When monoclinic Sb2Ga2SSe5 (space group Cm) (uniaxial strain ∥ [001]: +1.5%) is calculated with HSE06+D3, the volume is 24.8 Å³/atom.

We ran DFT-LDA on tetragonal MgVSn (space group P4/nmm) (pressure: 4 GPa) and found that its volume is 17.9 Å³/atom.

When chalcanthite (CuSO4·5H2O) is calculated with r2SCAN+rVV10, the volume is 8.3 Å³/atom. In the lab, it shows a volume of 8.54 Å³/atom (100 K, diffraction).

When Ni3P2 (space group C2/m) is calculated with r2SCAN meta-GGA, the volume is 11.7 Å³/atom.

We ran r2SCAN+rVV10 on orthorhombic LuNiGa (space group Pnma) and found that its volume is 16.6 Å³/atom.

We ran r2SCANh on BaW2O6 (space group Cmcm) and found that its volume is 13.9 Å³/atom.

We ran r2SCAN meta-GGA on cubic Sc3Ni8Ga4 (space group Fm-3m) and found that its volume is 13.4 Å³/atom.

When tetragonal BeZn4S5 (space group I-4m2) is calculated with DFT (PBEsol), the volume is 18.1 Å³/atom.

We ran DFT (PBEsol) on tetragonal UNi5Si3 (space group P4/mmm) and found that its volume is 12.7 Å³/atom.

When tetragonal Ba3GeO5 (space group I4/mcm) is calculated with r2SCAN meta-GGA, the volume is 17.3 Å³/atom.

We ran rVV10 on tetragonal Ca4ClF3At4 (space group I-42m) and found that its volume is 27.5 Å³/atom.

We ran r2SCAN meta-GGA on Sc4SnC2Sb (space group P-6m2) and found that its volume is 18.1 Å³/atom.

We ran r2SCAN+rVV10 on monoclinic MgPd3As (space group C2/m) and found that its volume is 15.4 Å³/atom.

When Hf2CN (space group I41/amd) is calculated with r2SCAN meta-GGA, the volume is 12.1 Å³/atom.

When PuRu3B2 (space group P6/mmm) is calculated with r2SCAN meta-GGA, the volume is 13.1 Å³/atom.

When orthorhombic Mo2PtPd3 (space group Pmm2) is calculated with r2SCAN meta-GGA, the volume is 14.9 Å³/atom.

We ran DFT (PBEsol) on orthorhombic Sr3PbO4 (space group Amm2) and found that its volume is 17.0 Å³/atom.

When 4H hexagonal Ag (uniaxial strain ∥ [11-20]: +2.4%) is calculated with GFN1-xTB (tight binding), the volume is 19.0 Å³/atom. When unstrained Ag (P63/mmc) is measured, the volume is 18.04 Å³/atom (diffraction).

When tetragonal LaAlSi (space group I4_1md) is calculated with r2SCAN meta-GGA, the volume is 23.0 Å³/atom.

When Mo2ZnC (space group R3m) is calculated with r2SCAN meta-GGA, the volume is 13.1 Å³/atom.

When rhombohedral Zn3Ga2Se6 (space group R3) (uniaxial strain ∥ [0001]: -1%) is calculated with r2SCAN meta-GGA, the volume is 23.8 Å³/atom.

When orthorhombic CaLaPd2 (space group Pmc2_1) is calculated with r2SCAN meta-GGA, the volume is 24.4 Å³/atom.

When Zr3TeBr7 (space group P3m1) is calculated with r2SCAN+rVV10, the volume is 30.2 Å³/atom.

When La4GeBi2Se (space group P2/m) is calculated with r2SCAN+rVV10, the volume is 32.8 Å³/atom.